Computed values

When Os [P63/mmc] is calculated with PBEsol, the 300 K lattice-scattering resistivity in the basal plane is 8.053 uOhm cm, the c-axis ρ_e-ph at 300 K is 5.391 uOhm cm, the electron-phonon coupling strength λ is 0.412 and the electron mean free path at 300 K is 8.679 nm. Measurements on Os (P63/mmc) find a resistivity of 9.09 μΩ cm (273 K, electrical conductivity), a resistivity of 9.5 μΩ cm (hexagonal, 298 K) and an electron–phonon coupling constant of 0.4.
We ran PBEsol on TiZr2N3 [I4/mmm] (keeping the HfZr2N3 lattice) and found that its 300 K lattice-scattering resistivity in the basal plane is 45.77 uOhm cm, its c-axis ρ_e-ph at 300 K is 73.39 uOhm cm, its electron-phonon coupling strength λ is 1.796 and its electron mean free path at 300 K is 2.004 nm.
We ran PBEsol on Hf2Ge [I4/mcm] and found that its 300 K lattice-scattering resistivity in the basal plane is 34.48 uOhm cm, its c-axis ρ_e-ph at 300 K is 12.63 uOhm cm, its electron-phonon coupling strength λ is 0.263 and its electron mean free path at 300 K is 9.079 nm. Measurements on it find a resistivity of 40 μΩ cm (polycrystal, 293 K, four-probe).
We ran PBEsol on hexagonal tantalum diboride (at p = 4 GPa) and found that its 300 K lattice-scattering resistivity in the basal plane is 8.850 uOhm cm, its c-axis ρ_e-ph at 300 K is 8.722 uOhm cm, its electron-phonon coupling strength λ is 0.826 and its electron mean free path at 300 K is 7.074 nm. In the lab, TaB2 (P6/mmm) at ambient pressure shows a resistivity of 32.5 μΩ cm (300 K). In the lab, TaB2 (hexagonal, P6/mmm) at ambient pressure shows a resistivity of 37 μΩ cm.
We ran PBEsol on TaTi2C3 [P-3m1] (keeping the ZrTi2C3 lattice) and found that its 300 K lattice-scattering resistivity in the basal plane is 20.83 uOhm cm, its c-axis ρ_e-ph at 300 K is 18.87 uOhm cm, its electron-phonon coupling strength λ is 0.460 and its electron mean free path at 300 K is 6.659 nm.
We ran r2SCAN on hcp yttrium (at p = 4.5 GPa) and found that its 300 K lattice-scattering resistivity in the basal plane is 100.8 uOhm cm, its c-axis ρ_e-ph at 300 K is 41.65 uOhm cm, its electron-phonon coupling strength λ is 0.985 and its electron mean free path at 300 K is 1.628 nm. As measured, Y (hexagonal, P63/mmc) at ambient pressure has a resistivity of 35 μΩ cm (along c). As measured, Y (α, P63/mmc) at ambient pressure has an electron–phonon coupling constant of 0.3. As measured, Y (α, hcp, P63/mmc) at ambient pressure has a resistivity of 72 μΩ cm (in the basal plane, 298 K).
When WGe [P-6m2] is calculated with PBEsol, the 300 K lattice-scattering resistivity in the basal plane is 21.96 uOhm cm, the c-axis ρ_e-ph at 300 K is 7.239 uOhm cm, the electron-phonon coupling strength λ is 0.169 and the electron mean free path at 300 K is 18.53 nm.
We ran PBEsol on kotulskite (PdTe) [P63/mmc] (+0.75% biaxial strain in the (0001) plane) and found that its 300 K lattice-scattering resistivity in the basal plane is 24.73 uOhm cm, its c-axis ρ_e-ph at 300 K is 17.07 uOhm cm, its electron-phonon coupling strength λ is 0.650 and its electron mean free path at 300 K is 5.517 nm. Experimentally, unstrained PdTe (NiAs-type hexagonal, P63/mmc) has a resistivity of 61.7 μΩ cm (single crystal, 300 K, four-probe resistivity). Experimentally, unstrained PdTe (P63/mmc) has an electron–phonon coupling constant of 0.7 (polycrystal, by McMillan's formula, McMillan formula from Tc and a Debye temperature of 200 K).
We ran r2SCAN on LaZn5 [P6/mmm] and found that its 300 K lattice-scattering resistivity in the basal plane is 37.48 uOhm cm, its c-axis ρ_e-ph at 300 K is 22.27 uOhm cm, its electron-phonon coupling strength λ is 0.543 and its electron mean free path at 300 K is 6.374 nm.
When vanadium aluminum carbide MAX phase is calculated with r2SCAN, the 300 K lattice-scattering resistivity in the basal plane is 14.32 uOhm cm, the c-axis ρ_e-ph at 300 K is 64.27 uOhm cm, the electron-phonon coupling strength λ is 0.356 and the electron mean free path at 300 K is 6.786 nm. Experiment gives it a resistivity of 26 μΩ cm (295 K) and a resistivity of 25 μΩ cm (211 MAX phase, 300 K).
When alpha-Ti [P63/mmc] is calculated with PBEsol, the 300 K lattice-scattering resistivity in the basal plane is 51.44 uOhm cm, the c-axis ρ_e-ph at 300 K is 49.49 uOhm cm, the electron-phonon coupling strength λ is 0.630 and the electron mean free path at 300 K is 2.576 nm. Measurements on it find a resistivity of 45.35 μΩ cm (single crystal, in the basal plane, 273 K), a resistivity of 48 μΩ cm (single crystal, along c, 273 K) and an electron–phonon coupling constant of 0.38 (by McMillan's formula, from Tc and Debye temperature, mu* = 0.13).
When lutetium diboride [P6/mmm] (keeping the MgB2 lattice) is calculated with PBEsol, the 300 K lattice-scattering resistivity in the basal plane is 6.310 uOhm cm, the c-axis ρ_e-ph at 300 K is 7.962 uOhm cm, the electron-phonon coupling strength λ is 0.326 and the electron mean free path at 300 K is 14.85 nm.
When hexagonal niobium diboride (uniaxially strained by -1% along [0001]) is calculated with r2SCAN, the 300 K lattice-scattering resistivity in the basal plane is 9.519 uOhm cm, the c-axis ρ_e-ph at 300 K is 8.912 uOhm cm, the electron-phonon coupling strength λ is 0.760 and the electron mean free path at 300 K is 7.197 nm. Experiment gives unstrained NbB2 (P6/mmm) a resistivity of 12 μΩ cm (295 K, handbook value) and an electron–phonon coupling constant of 0.36 (polycrystal, by McMillan's formula, McMillan formula from calorimetric Tc and Debye temperature). Experiment gives unstrained NbB2 (hexagonal, P6/mmm) a resistivity of 32 μΩ cm.
We ran PBEsol on ZrTi2N3 [I4/mmm] and found that its 300 K lattice-scattering resistivity in the basal plane is 21.78 uOhm cm, its c-axis ρ_e-ph at 300 K is 40.01 uOhm cm, its electron-phonon coupling strength λ is 0.808 and its electron mean free path at 300 K is 3.388 nm.
When IrO2 [P42/mnm] (+1.2% biaxial strain in the (001) plane) is calculated with PBEsol, the 300 K lattice-scattering resistivity in the basal plane is 7.478 uOhm cm, the c-axis ρ_e-ph at 300 K is 12.62 uOhm cm, the electron-phonon coupling strength λ is 0.162 and the electron mean free path at 300 K is 15.17 nm. In the lab, unstrained IrO2 (rutile, P42/mnm) shows a resistivity of 28 μΩ cm (single crystal, in the basal plane, 300 K, resistivity) and a resistivity of 49 μΩ cm (single crystal, along c, 300 K, resistivity).
We ran r2SCAN on hcp scandium and found that its 300 K lattice-scattering resistivity in the basal plane is 84.06 uOhm cm, its c-axis ρ_e-ph at 300 K is 34.69 uOhm cm, its electron-phonon coupling strength λ is 0.628 and its electron mean free path at 300 K is 1.879 nm. Experimentally, it has a resistivity of 70.9 μΩ cm (in the basal plane, 295 K, handbook value) and a resistivity of 28.7 μΩ cm (α, hcp, along c, 298 K).
When TaNbCN [P3m1] (keeping the TaMoCN lattice) is calculated with r2SCAN, the 300 K lattice-scattering resistivity in the basal plane is 23.54 uOhm cm, the c-axis ρ_e-ph at 300 K is 51.25 uOhm cm, the electron-phonon coupling strength λ is 0.658 and the electron mean free path at 300 K is 3.477 nm.
When Ti2NbCN2 [I4/mmm] (keeping the Ti2VCN2 lattice) is calculated with PBEsol, the 300 K lattice-scattering resistivity in the basal plane is 8.712 uOhm cm, the c-axis ρ_e-ph at 300 K is 22.33 uOhm cm, the electron-phonon coupling strength λ is 0.457 and the electron mean free path at 300 K is 7.840 nm.
We ran PBEsol on Nb2AlC MAX phase [P63/mmc] (at p = 6 GPa) and found that its 300 K lattice-scattering resistivity in the basal plane is 10.29 uOhm cm, its c-axis ρ_e-ph at 300 K is 52.68 uOhm cm, its electron-phonon coupling strength λ is 0.317 and its electron mean free path at 300 K is 10.02 nm. In the lab, Nb2AlC (P63/mmc) at ambient pressure shows a resistivity of 39 μΩ cm (295 K) and a resistivity of 29 μΩ cm (300 K).
We ran PBEsol on Zr2Ga [I4/mcm] and found that its 300 K lattice-scattering resistivity in the basal plane is 49.14 uOhm cm, its c-axis ρ_e-ph at 300 K is 26.29 uOhm cm, its electron-phonon coupling strength λ is 0.524 and its electron mean free path at 300 K is 3.480 nm.
We ran PBEsol on TiMoN2 [P-6m2] (remark: doubtful) and found that its 300 K lattice-scattering resistivity in the basal plane is 32.70 uOhm cm, its c-axis ρ_e-ph at 300 K is 110.3 uOhm cm, its electron-phonon coupling strength λ is 0.197 and its electron mean free path at 300 K is 6.600 nm.
We ran PBEsol on Ti2AlC MAX phase [P63/mmc] (+1.5% biaxial strain in the (0001) plane, other dimensions held) and found that its 300 K lattice-scattering resistivity in the basal plane is 9.098 uOhm cm, its c-axis ρ_e-ph at 300 K is 36.52 uOhm cm, its electron-phonon coupling strength λ is 0.157 and its electron mean free path at 300 K is 15.13 nm. Measurements on unstrained Ti2AlC (P63/mmc) find a resistivity of 22.6 μΩ cm (298 K, electrical conductivity).
When cubic titanium monocarbide ((001)-plane biaxial strain: +2.4%) is calculated with PBEsol, the 300 K lattice-scattering resistivity in the basal plane is 15.32 uOhm cm, the c-axis ρ_e-ph at 300 K is 13.84 uOhm cm, the electron-phonon coupling strength λ is 0.214 and the electron mean free path at 300 K is 18.55 nm. When unstrained TiC (Fm-3m) is measured, the resistivity is 68 μΩ cm (295 K, handbook value). When unstrained TiC (face-centred cubic, Fm-3m) is measured, the resistivity is 68 μΩ cm (298 K).
We ran PBEsol on beta-tin (at p = 4 GPa) and found that its 300 K lattice-scattering resistivity in the basal plane is 6.476 uOhm cm, its c-axis ρ_e-ph at 300 K is 9.921 uOhm cm, its electron-phonon coupling strength λ is 0.622 and its electron mean free path at 300 K is 12.07 nm. In experiments on Sn (I41/amd) at ambient pressure, the resistivity is 13.1 μΩ cm (single crystal, along c, at standard temperature) and the electron–phonon coupling constant is 0.72 (inversion of superconducting tunnelling spectra). In experiments on Sn (tetragonal, I41/amd) at ambient pressure, the resistivity is 9.9 μΩ cm (single crystal, in the basal plane, 293 K).